C1 Ru1 Ti1 W1 (space group P63mc) | GGA-PBEsol | bulk modulus 270 GPa
B2 Nd1 O8 Re1 (space group P-1) | r2SCAN+rVV10 | bulk modulus 41 GPa
Ga2Te5 (space group I4/m), no spin | r²SCAN | bulk modulus 19 GPa
B6 Fe2 Pr1 (space group Pmma) | GGA-PBE | bulk modulus 205 GPa
rubidium tantalate (space group Pm-3m) | GGA-PBE | bulk modulus 184 GPa
Ag1 Gd1 Ge1 (space group P63mc) | r²SCAN | bulk modulus 86 GPa
As1 Ga5 P4 (space group R3m) | PET-OMat-S (machine-learned potential) | bulk modulus 72 GPa
Hf4 Li2 Mg2 Os3 (space group I4/mmm), nonmagnetic calculation | r²SCAN | bulk modulus 65 GPa
AlB2-type ScB2 (space group P6/mmm) | GGA-PBEsol | bulk modulus 201 GPa; vs measured: bulk modulus 196 GPa (powder, high-pressure X-ray diffraction)
Lu1 Mg1 S3 Tl1 (space group P21/m) | r2SCAN+rVV10 | bulk modulus 58 GPa
Mo1 N3 Tc1 W3 (space group P3m1) | r²SCAN | bulk modulus 366 GPa
Hg4 S3 Te1 (space group P-43m) | Stillinger-Weber (force field) | bulk modulus 60 GPa
Br2 Ce1 I1 (space group Cmcm) | r2SCAN+U | bulk modulus 15 GPa
Cr4ReB3 (space group I4/mcm) | r²SCAN | bulk modulus 209 GPa
Hf1 O3 Yb1 (space group Pnma) | r²SCAN | bulk modulus 178 GPa
RuAl (space group P213) | GGA-PBEsol | bulk modulus 205 GPa; vs measured: RuAl (Pm-3m): bulk modulus 208 GPa (polycrystal, experimental column of Table 8)